| Formula | Symmetry | Case | Functional | Electronic heat capacity coefficient γ [mJ/(mol K²)] | lab value |
|---|---|---|---|---|---|
| Mo2Si3C5 | R3m, #160 | +2% biaxial strain parallel to (0001), zero out-of-plane strain | PBEsol+DMFT | 11.00 | - |
| La3FeC3 | Cmcm, #63 | (0 1 0) face, 10.6 Å thin film | PBEsol+DMFT | 27.531 | - |
| Mo2Co5Rh | Amm2 | - | PBEsol+DMFT | 33.840 | - |
| D019 Fe3Ga | P63/mmc | -3% biaxial strain in the (0001) plane | PBEsol+DMFT | 69.24 | - |
| Rb2PdAgF6 | Fm-3m | - | PBEsol+DMFT | 32.18 | - |
| Ni3Pt5Si4 | I-42m, #121 | - | PBEsol+DMFT | 14.09 | - |
| YReNi4 | F-43m, #216 | - | PBEsol+DMFT | 43.830 | - |
| Zr4CuPdAs6 | I-42m, #121 | - | PBEsol+DMFT | 11.04 | - |
| TiSe2 | I4_1/amd, #141 | - | PBEsol+DMFT | 1.515 | - |
| Co2PtNi | Pmma | - | PBEsol+DMFT | 67.56 | - |
| Zr2VFe3 | P6_3/mmc, #194 | (10-10) face, 4.3 Å thin film | PBEsol+DMFT | 99.18 | - |
| NbRuCoGa | F-43m, #216 | - | PBEsol+DMFT | 21.452 | - |
| ScIrCoAl | I-4m2, #119 | - | PBEsol+DMFT | 1.364 | - |
| ScNi | Pm-3m, #221 | - | PBEsol+DMFT | 3.678 | - |
| Zr2Co | I4/mcm, #140 | - | PBEsol+DMFT | 9.135 | Sommerfeld coefficient 27.99 mJ/(mol K²) (at a low temperature, by calorimetry) |
| TiAu5 | Cmmm, #65 | at 5 GPa | PBEsol+DMFT | 19.674 | - |
| Ti2CoGa3 | P6_3/mmc, #194 | (10-10) face, 8.7 Å thin film | PBEsol+DMFT | 22.188 | - |
| NbWMoS6 | P3m1, #156 | - | PBEsol+DMFT | 6.678 | - |
| V2Pt | Fmmm, #69 | - | PBEsol+DMFT | 12.948 | - |
| SmYCo | Immm, #71 | +1% biaxial strain parallel to (100), zero out-of-plane strain | PBEsol+DMFT | 9.696 | - |
| Hf3Ti3Te4Se2 | R32, #155 | superlattice with 1/1 periodicity | PBEsol+DMFT | 4.78 | - |
| La2NiCuO6 | R-3, #148 | (11-20) face, 5.4 Å thin film | PBEsol+DMFT | 40.99 | - |
| Ti6In2N | - | film, in (111) orientation,, ≈10-Å-thick layer with the outermost In substituted by Sc, indices in the ordered crystal's lattice basis | PBEsol+DMFT | 51.426 | - |
| MgNi4Sb | F-43m, #216 | - | PBEsol+DMFT | 17.442 | - |
| Hf2ZrCoCu2Al3 | Amm2, #38 | - | PBEsol+DMFT | 14.895 | - |
| TiSi2-type TiGe2 | - | - | PBEsol+DMFT | 2.916 | - |
| Rh3Al | P4/mbm, #127 | same cell size and shape as Pd3Al | PBEsol+DMFT | 8.840 | - |
| CsRb2RhO4 | I-4m2, #119 | -1% strain applied along the [001] axis | PBEsol+DMFT | 12.296 | - |
| BaLaPd2Ga2 | P-3m1, #164 | - | PBEsol+DMFT | 10.116 | - |
| VRhAs | - | (100) film, about 12 Å thick, with P for the outermost As | PBEsol+DMFT | 8.739 | - |
| Mg3NbAu4 | P4/mmm, #123 | (001) plane strained biaxially by +1% | PBEsol+DMFT | 9.104 | - |
| CuCl3 | C2/m | -3.6% uniaxial strain along [001], other dimensions held | PBEsol+DMFT | 13.404 | - |